formula & symmetry & case & measured & method & remark & result \\
\hline
AgAlSe2 & P42/m & at 300 K & - & r²SCAN+rVV10 & - & phonon thermal conductivity 2.0 W/(m·K); lattice contribution to thermal conductivity in the isotopically pure limit 2.0 W/(m·K); phonon thermal conductivity for a grain size of 100 nm 1.7 W/(m·K); thermal diffusivity due to phonons 1.5 mm²/s; isochoric volumetric heat capacity 1.36 MJ/(m³ K); heat-capacity-weighted anharmonic linewidth (% of frequency) 4.2 \\
Na$_4$NiTeO$_6$ & P-1, no. 2 & at 300 K & - & r²SCAN+U & - & κ$_{ph}$ ∥ a 3.2 W/(m·K); phonon thermal conductivity along b 2.2 W/(m·K); lattice thermal conductivity κ$_l$ in the c direction 2.5 W/(m·K) \\
IrSbS & Pca21 & at 600 K & - & r²SCAN & - & κ$_{ph}$ ∥ a 10 W/(m·K); phonon thermal conductivity along b 9.0 W/(m·K); lattice thermal conductivity κ$_l$ in the c direction 10 W/(m·K) \\
La$_3$BiO$_3$ & C2/m, no. 12 & at 600 K & - & r²SCAN & - & κ$_{ph}$ ∥ a 1.0 W/(m·K); phonon thermal conductivity along b 1.7 W/(m·K); lattice thermal conductivity κ$_l$ in the c direction 0.95 W/(m·K) \\
Hf$_5$Ge$_4$ & Pnma, no. 62 & at 300 K & - & r²SCAN & metallic, and in good metals electrons carry most of the heat; the lattice part leaves out scattering by electrons, so may be too high & phonon thermal conductivity 3.5 W/(m·K); lattice contribution to thermal conductivity in the isotopically pure limit 3.5 W/(m·K); phonon thermal conductivity for a grain size of 100 nm 2.2 W/(m·K); thermal diffusivity due to phonons 1.6 mm²/s; isochoric volumetric heat capacity 2.12 MJ/(m³ K); heat-capacity-weighted anharmonic linewidth (% of frequency) 0.79 \\
arsenopyrite-type FeSbS & - & at 600 K & - & r²SCAN & - & phonon thermal conductivity 7.7 W/(m·K); lattice contribution to thermal conductivity in the isotopically pure limit 7.8 W/(m·K); phonon thermal conductivity for a grain size of 100 nm 4.6 W/(m·K); thermal diffusivity due to phonons 3.2 mm²/s; isochoric volumetric heat capacity 2.43 MJ/(m³ K); heat-capacity-weighted anharmonic linewidth (% of frequency) 0.96 \\
Ca$_3$EuBr$_8$ & R-3m, no. 166 & at 300 K & - & r²SCAN+rVV10 & - & phonon thermal conductivity 1.4 W/(m·K); lattice contribution to thermal conductivity in the isotopically pure limit 1.4 W/(m·K); phonon thermal conductivity for a grain size of 100 nm 1.3 W/(m·K); thermal diffusivity due to phonons 1.1 mm²/s; isochoric volumetric heat capacity 1.22 MJ/(m³ K); heat-capacity-weighted anharmonic linewidth (% of frequency) 4.3 \\
GaAlCr2O6 & R3 & at 300 K & - & r²SCAN+U & - & phonon thermal conductivity 19 W/(m·K); lattice contribution to thermal conductivity in the isotopically pure limit 19 W/(m·K); phonon thermal conductivity for a grain size of 100 nm 9.5 W/(m·K); thermal diffusivity due to phonons 6.1 mm²/s; isochoric volumetric heat capacity 3.06 MJ/(m³ K); heat-capacity-weighted anharmonic linewidth (% of frequency) 0.91 \\
TiSb$_3$S$_8$ & R-3m, no. 166 & at 600 K & - & r²SCAN+rVV10 & metallic, and in good metals electrons carry most of the heat; the lattice part leaves out scattering by electrons, so may be too high & κ$_{ph}$ ∥ a 3.5 W/(m·K); phonon thermal conductivity along b 3.5 W/(m·K); lattice thermal conductivity κ$_l$ in the c direction 0.99 W/(m·K) \\
InRh5S8 & F-43m & at 600 K & - & r²SCAN & - & phonon thermal conductivity 2.1 W/(m·K); lattice contribution to thermal conductivity in the isotopically pure limit 2.1 W/(m·K); phonon thermal conductivity for a grain size of 100 nm 1.7 W/(m·K); thermal diffusivity due to phonons 0.94 mm²/s; isochoric volumetric heat capacity 2.22 MJ/(m³ K); heat-capacity-weighted anharmonic linewidth (% of frequency) 2.2 \\
Zn2SnSiN4 & I-4 & at 600 K & - & r²SCAN & - & κ$_{ph}$ ∥ a 18 W/(m·K); phonon thermal conductivity along b 18 W/(m·K); lattice thermal conductivity κ$_l$ in the c direction 18 W/(m·K) \\
Ba$_2$LaInS$_5$ & Cmc2$_1$, no. 36 & at 600 K & - & r²SCAN+rVV10 & - & phonon thermal conductivity 0.73 W/(m·K); lattice contribution to thermal conductivity in the isotopically pure limit 0.73 W/(m·K); phonon thermal conductivity for a grain size of 100 nm 0.66 W/(m·K); thermal diffusivity due to phonons 0.49 mm²/s; isochoric volumetric heat capacity 1.48 MJ/(m³ K); heat-capacity-weighted anharmonic linewidth (% of frequency) 6.6 \\
PbSnTe$_2$ & R-3m, no. 166 & at 300 K & Pb0.5Sn0.5Te (alloy, Fm-3m): thermal conductivity = 0.77 W/(m K) (295 K, less the electrons' part) & r²SCAN+rVV10 & - & κ$_{ph}$ ∥ a 1.1 W/(m·K); phonon thermal conductivity along b 1.1 W/(m·K); lattice thermal conductivity κ$_l$ in the c direction 1.1 W/(m·K) \\
delafossite CuScO2 & R-3m & at 300 K & - & r²SCAN & - & κ$_{ph}$ ∥ a 20 W/(m·K); phonon thermal conductivity along b 20 W/(m·K); lattice thermal conductivity κ$_l$ in the c direction 30 W/(m·K) \\
FeHfSbO$_6$ & P4$_2$nm, no. 102 & at 300 K & - & r²SCAN+U & - & κ$_{ph}$ ∥ a 12 W/(m·K); phonon thermal conductivity along b 12 W/(m·K); lattice thermal conductivity κ$_l$ in the c direction 12 W/(m·K) \\
BaSrTe4 & P4/nbm & at 300 K & - & r²SCAN+rVV10 & - & phonon thermal conductivity 1.5 W/(m·K); lattice contribution to thermal conductivity in the isotopically pure limit 1.5 W/(m·K); phonon thermal conductivity for a grain size of 100 nm 1.2 W/(m·K); thermal diffusivity due to phonons 1.4 mm²/s; isochoric volumetric heat capacity 1.11 MJ/(m³ K); heat-capacity-weighted anharmonic linewidth (% of frequency) 2.5 \\